formula & space group & measured & method & remark & result \\
\hline
V$_{5}$W$_{2}$ & R-3m & - & r2SCAN & - & density of states within about 0.2 eV of the Fermi energy 1.177 states/eV per atom; G$_{H}$ 54.04 GPa; Hill Young's modulus E$_{H}$ 150.1 GPa; c$_{11}$ 301.4 GPa; c$_{12}$ 179.6 GPa; c$_{13}$ 190.0 GPa \\
GeO$_{4}$Ti & P2$_{1}$/c & - & r2SCAN & - & ratio of bulk to shear moduli (K/G) 1.87; longitudinal acoustic velocity 8.99 km/s; shear wave velocity 5.02 km/s; Debye sound velocity v$_{D}$ 5.59 km/s; Debye temperature (Θ$_{D}$) 776 K; minimum lattice thermal conductivity κ$_{min}$ 2.3 W m-1 K-1 \\
1T-zirconium diselenide & P-3m1 & band gap = 1.18 eV & HISS+SOC & - & computed bandgap 1.10 eV \\
YAl3O6 & C2/c & - & r2SCAN & - & elastic tensor component C$_{11}$ 304 GPa; elastic tensor component C$_{12}$ 112 GPa; elastic tensor component C$_{13}$ 112 GPa; elastic tensor component C$_{22}$ 275 GPa; elastic tensor component C$_{23}$ 103 GPa; elastic tensor component C$_{33}$ 313 GPa \\
Mo$_{3}$Se$_{8}$V & P-6m2 & - & r2SCAN+rVV10 & without LO-TO splitting & highest Γ-point phonon frequency 360 cm⁻¹ \\
Ca2CoIrN2 & Pmmm & - & r2SCAN & - & Co spin moment magnitude (with SOC) 1.47 μB \\
LaSn$_{3}$(111) on MgGeP$_{2}$(100) & - & - & r2SCAN+rVV10 with HSE06 band edges & this method failed a lab check: a barrier's change between two metals on one substrate & Φ$_{Bn}$ 0.82 eV; Φ$_{Bp}$ 1.26 eV \\
AgBCo & P4/nmm & - & PBEsol & - & minimum optical phonon frequency ω$_{min}$ at the Γ point (imaginary modes negative) 92.45 cm⁻¹ \\